DFT results

La2Ru4ZnGe3 (P-4m2, tetragonal)
functional: HSEsol
mean atomic volume: 18 Å3/atom

Y2Re2CSi2 (C2/m, monoclinic), at 12 GPa
functional: GGA-PBEsol
mean atomic volume: 16 Å3/atom

Sr3Ag4Sn4 (Immm, orthorhombic)
functional: r²SCAN
mean atomic volume: 26 Å3/atom

Ni2MnSb (Pm-3m)
functional: GGA-PBEsol
mean atomic volume: 14 Å3/atom
experiment: Ni2MnSb (Fm-3m): volume 13.50 Å³/atom (diffraction)

BaAg2P4 (Fddd, orthorhombic)
functional: r²SCAN+rVV10
mean atomic volume: 22 Å3/atom

C10H22N2O4Zn (C2/c, monoclinic)
functional: r²SCAN+rVV10
mean atomic volume: 8 Å3/atom

CTi2 (P-3m1, trigonal)
functional: GFN1-xTB (tight binding)
mean atomic volume: 13 Å3/atom

TiVSn2O8 (Immm, orthorhombic)
functional: r²SCAN
mean atomic volume: 11 Å3/atom

IrAg3 (Cmmm)
functional: r²SCAN
mean atomic volume: 16 Å3/atom

Sr4N2F5 (Immm, orthorhombic)
functional: r²SCAN
mean atomic volume: 17 Å3/atom

LiBaPO4 (P31c, trigonal)
functional: r²SCAN
mean atomic volume: 14 Å3/atom

Cs3K3Te2Se4 (P-62m, hexagonal)
functional: r²SCAN+rVV10
mean atomic volume: 42 Å3/atom

Zr2Zn2C (R-3m)
functional: r²SCAN
mean atomic volume: 17 Å3/atom

HfTa3Fe8 (R3m)
functional: r²SCAN
mean atomic volume: 14 Å3/atom

bcc SF6 (Im-3m)
functional: optB86b-vdW
mean atomic volume: 14 Å3/atom
experiment: SF6 (C2/m): volume 12.64 Å³/atom (diffraction)

In3GaTeSe3 (Pm), Pm order with 33% unlike pairs
functional: rev-vdW-DF2
mean atomic volume: 30 Å3/atom

TiRhAgSn (F-43m, cubic)
functional: GGA-PBEsol
mean atomic volume: 16 Å3/atom

Au3(BN4O12)(NO2)4(NO3)12 (P-1, triclinic)
functional: HSE06+D3
mean atomic volume: 13 Å3/atom

Sc6IrGa2 (Immm)
functional: r²SCAN
mean atomic volume: 20 Å3/atom

ordered Cd0.5Zn0.5As2 (F222, orthorhombic)
functional: HSE
mean atomic volume: 24 Å3/atom

BiAlSe2F4 (C2/m, monoclinic)
functional: r²SCAN+rVV10
mean atomic volume: 17 Å3/atom

Ba2AgAu4Ge3 (P-4m2, tetragonal)
functional: r²SCAN
mean atomic volume: 23 Å3/atom

Zr2TiSnO8 (C222, orthorhombic)
functional: MACE-MPA-0 (machine-learned potential)
mean atomic volume: 14 Å3/atom

Y2InS (P63/mmc, hexagonal)
functional: r²SCAN
mean atomic volume: 25 Å3/atom